| Crystal | Space group | System | Functional | Remark | Result | experimental value |
|---|---|---|---|---|---|---|
| TlNb(PO4)2 | C2/m | - | r2SCAN | - | energy above hull 0.0 meV/atom; cohesive energy 5.57 eV/atom; density 4.28 g/cm³; formation energy with spin-orbit coupling -2.386 eV/atom | - |
| AgPSe3F6 | C2/m | - | r2SCAN+rVV10 | - | gap slope with pressure -18.7 meV/GPa; computed gap slope with log volume 0.54 eV; computed least direct gap slope with log volume 0.37 eV; hydrostatic bulk modulus 29.0 GPa | - |
| C₁₄H₁₈N₂O₄ | P-1, No. 2 | - | r2SCAN+rVV10 | - | mean Bader basin volume (C) 8.6 Å³; mean Bader basin volume (H) 5.3 Å³; mean Bader basin volume (O) 17.6 Å³; mean Bader basin volume (N) 8.7 Å³ | - |
| LaBiOTe₂ | P4/nmm, No. 129 | - | r2SCAN+rVV10 | - | computed least direct gap with spin-orbit coupling 0.30 eV | - |
| Ti₃Si₂ | P4/mbm, No. 127 | - | r2SCAN, from the Fermi surface | - | mean plasma frequency 3.45 eV | - |
| LuAuO₂ | R-3m, No. 166 | - | HSE06 | - | lattice thermal conductivity along a at 300 K by the Boltzmann equation in HSE06 13.58 W/(m K); lattice thermal conductivity along b at 300 K by the Boltzmann equation in HSE06 13.58 W/(m K); lattice thermal conductivity along c at 300 K by the Boltzmann equation in HSE06 20.14 W/(m K); free path beyond which half of the heat is carried at 300 K by the Boltzmann equation in HSE06 97.8 nm; mean lattice thermal conductivity with one isotope of each element at 300 K by the Boltzmann equation in HSE06 15.77 W/(m K); share of the heat-carrying phonons' scattering that is by four-phonon collisions at 300 K by the Boltzmann equation in HSE06 13.8 % | - |
| WZ indium(III) arsenide | - | +6.75% shear, axes [0001] and [1-100] | HSE06 | - | computed smallest direct gap 0.353 eV; energy relative to the unstrained cell 10.98 meV/atom; shear stress 1.812 GPa | InAs (wurtzite, P63mc): band gap 0.44 eV (nanostructure, 300 K, polarized photocurrent spectroscopy) |
| Sr₃InBi₃ | Pnma, No. 62 | - | r2SCAN+rVV10 | - | states at the Fermi level per eV per atom of its element (Sr 4d) 0.003; states at the Fermi level per eV per atom of its element (In 5s) 0.009; states at the Fermi level per eV per atom of its element (In 5p) 0.002; states at the Fermi level per eV per atom of its element (Bi 6s) 0.001; states at the Fermi level per eV per atom of its element (Bi 6p) 0.017 | - |
| BiCoPdO₆ | P-31c, No. 163 | - | r2SCAN+U | - | reflectance (450 nm) 29 %; reflectance (550 nm) 25 %; reflectance (633 nm) 23 %; reflectance (650 nm) 26 % | - |
| Ca₆Ag₅Bi | Immm, No. 71 | - | r2SCAN | - | states at the Fermi level per eV per atom of its element (Ca 3d) 0.46; states at the Fermi level per eV per atom of its element (Ag 4d) 0.023; states at the Fermi level per eV per atom of its element (Bi 6s) 0.017; states at the Fermi level per eV per atom of its element (Bi 6p) 0.18 | - |
| Rb₂Tl₂GeO₄ | P2₁/m, No. 11 | - | r2SCAN+rVV10 | - | computed band gap 2.10 eV | - |
| hydrogen bromide phase III | - | -2.4% biaxial strain parallel to (001) | rev-vdW-DF2 | - | electron effective mass 0.36 m_e | - |
| Mg26O25 | R-3 | - | r2SCAN | - | density 3.53 g/cm³; energy above competing phases 28 meV/atom; cohesive energy 5.15 eV/atom | - |
| YScO3 | Pnma | - | evGW0 | - | computed band gap 7.49 eV | YScO3 (phase not stated): band gap 5.8 eV (film, co-sputtered on Ge) |
| I4/mcm Hf₂Ge(211) deposited on R-3m RbYS₂(0001) | - | - | r2SCAN+rVV10 | this method failed a lab check: work of separation | work of separation 0.290 J/m² | - |
| copper(II) niobate | P-1, No. 2 | - | r2SCAN | - | computed least direct gap 1.77 eV | - |